Simulation summary

Q: What does DFT (r2SCAN) give for La2RhPtSi4 (Amm2)?
A: The heat of formation is -0.97 eV per atom.

Task: estimate the r2SCAN+rVV10 result for HfNbTe4 (P-3m1).
Answer: ρλ figure of merit along the worst transport axis 482 ×10⁻¹⁶ Ω m² and charge-current spin polarization Pj -19 %

Task: estimate the PET-OMat-S (machine-learned potential) result for AlMnSb2O8 (Cmmm).
Answer: G_VRH 83.37 GPa, Hill Young's modulus EH 213.2 GPa, Poisson's ratio (Voigt–Reuss–Hill average) 0.279, polycrystalline P-wave velocity 6.961 km s⁻¹, S-wave velocity of the polycrystalline material 3.856 km s⁻¹ and θD from the mean sound velocity 571.8 K

Q: What does GAM give for CaLaYAg (110) (P4mm) (7.7 Å film)?
A: The calculated electronic band gap is 0.00 eV.

Q: What does DD-RSH-CAM give for Sn(Bi) in BiSnBS4 (P21) (remark: further charges may be stable)?
A: The E(-1/+1) - E_VBM is 0.41 eV and the E_CBM - E(-1/+1) is 1.81 eV.

Task: estimate the hybrid DFT (HSE06) result for N(O) in Pb3ZrTi2O9 (Cm) (site 4b at 0.2 0.25 -0.03).
Answer: E(+2/+3) - E_VBM 0.29 eV, E_CBM - E(+2/+3) 3.09 eV, E(-1/+2) - E_VBM 0.98 eV and E_CBM - E(-1/+2) 2.40 eV

Q: What does r2SCAN+rVV10 give for BaCa2Bi2 (P-3m1)?
A: The Pugh ratio (K/G) is 1.73, the speed of longitudinal sound waves is 3.19 km s⁻¹, the shear-wave speed cs is 1.82 km s⁻¹, the average sound velocity is 2.03 km s⁻¹, the Debye temperature is 176 K and the minimum lattice thermal conductivity κ_min is 0.32 W/(m·K).

Task: estimate the DFT (r2SCAN) result for the (110) surface of Ca3Ti2O7 (Cmc21) (ending in O (out of CaO) over Ca (out of CaO) and O).
Answer: isotropic part of the surface stress tensor (positive for tension) 0.4 N/m

Task: estimate the OFR2 result for Ti33N40 (P4/m).
Answer: average volume per atom 10.0 Å³ per atom

Q: What does DFT (r2SCAN) give for Ca2HoTaO6 (P21/c) (at 600 K)?
A: The lattice thermal conductivity is 1.8 W/(m·K), the isotopically pure lattice thermal conductivity is 1.8 W/(m·K), the lattice thermal conductivity at a grain size of 100 nm is 1.7 W/(m·K), the lattice thermal diffusivity αL is 0.61 mm²/s, the CV per unit volume is 3.00 MJ/(m³ K) and the heat-capacity-weighted anharmonic linewidth (% of frequency) is 7.4.

Task: estimate the DFT (r2SCAN) result for CaRh4Ge6 (I-42m).
Answer: partial DOS of Ca 3d states at EF per eV and Ca atom 0.10, partial DOS of Rh 4d states at EF per eV and Rh atom 0.17, partial DOS of Ge 4s states at EF per eV and Ge atom 0.018 and partial DOS of Ge 4p states at EF per eV and Ge atom 0.15

Q: What does HSEsol give for C8H9NSe (P-1) (+1.5% biaxial strain in the (001) plane)?
A: The electron effective mass m* is 1.23 m0.

Task: estimate the r2SCAN+rVV10 with HSE06 band edges result for As(Se) in antimonselite (Sb2Se3) (site 4c at 0.37 0.25 0.55, in the growth that favours it most).
Answer: E_form at the VBM (q = +1) 0.05 eV, E_form at the VBM (q = 0) 1.03 eV and E_form at the VBM (q = -1) 1.20 eV

Q: What does DFT (r2SCAN) give for Fr2TcF6 (P-3m1)?
A: The n-type DOS effective mass is 33 m0, the NC (300 K) is 4.7e+21 cm⁻³, the splitting between the lowest CB and the next like-spin CB is 0.00 eV, the effective hole mass for density of states calculations is 27 m0, the valence band effective density of states Nv at 300 K is 3.6e+21 cm⁻³ and the ΔE to next VB (same spin) is 0.00 eV.

Task: estimate the DFT (r2SCAN) result for La2NiGaSe5 (Cmc21).
Answer: distance between the nearest nickel and selenium atoms 2.35 Å, distance between the nearest gallium and selenium atoms 2.44 Å and distance between the nearest lanthanum and selenium atoms 3.01 Å

Task: estimate the DFT (PBEsol) result for CdMgAsO4F (C2/c) (remark: without LO-TO splitting).
Answer: highest-frequency Γ mode without LO–TO splitting 833 1/cm

Task: estimate the hybrid DFT (HSE06) result for RbZnSbBr6 (P312).
Answer: calculated electronic band gap 3.72 eV

Q: What does r2SCAN + spin-orbit coupling give for MgMnNi2C (P4/mmm)?
A: The anisotropy constant K is -1.22 MJ/m³ and the magnetocrystalline anisotropy (MCA) is -0.43 meV per magnetic atom.

Q: What does r2SCAN+rVV10 give for PrP (Fm-3m)?
A: The shear modulus μ is 55.3 GPa, the tensile modulus is 135 GPa, the Poisson's ratio (μ) is 0.23, the ρ is 5.44 g cm⁻³, the bulk modulus under hydrostatic loading is 82.2 GPa and the universal elastic anisotropy (AU) is 0.66.
In the lab, PrP (Fm-3m) shows a density of 5.636 g/cm³ (X-ray) and a bulk modulus of 74 GPa (powder, high-pressure synchrotron X-ray diffraction).

Q: What does DFT (r2SCAN) give for the 193Ir Mössbauer resonance in Mo2Co3Ir3 (P-6m2)?
A: The isomer shift (IS) at the Ir site relative to Ir metal is 1.25 mm/s.

Q: What does DD-RSH-CAM give for Vac(S) in CdZnS2 (Pmc21) (site 2a at 0 0.18 0.39) (remark: further charges may be stable)?
A: The E(0/+2) - E_VBM is 1.74 eV and the E_CBM - E(0/+2) is 1.52 eV.

Task: estimate the CHGNet 0.3.0 (machine-learned potential) result for LiSrP (P-6m2) (-2.4% biaxial strain in the (11-20) plane).
Answer: lowest optical phonon frequency at Γ (imaginary shown as negative) 125.2 1/cm

Q: What does HSE06 + spin-orbit coupling give for the interface of Ga0.875Al0.125Sb with GaSb, (110) orientation, at the in-plane lattice constant of InAs?
A: The conduction band offset Ec(GaSb) − Ec(Al0.125Ga0.875Sb) is -0.068 eV, the valence band offset Ev(Al0.125Ga0.875Sb) − Ev(GaSb) is -0.054 eV, the calculated band gap of Ga0.875Al0.125Sb is 0.741 eV and the calculated band gap of GaSb is 0.619 eV.

Task: estimate the hybrid DFT (HSE06) result for MnNbMoO6 (P42nm).
Answer: calculated electronic band gap 1.73 eV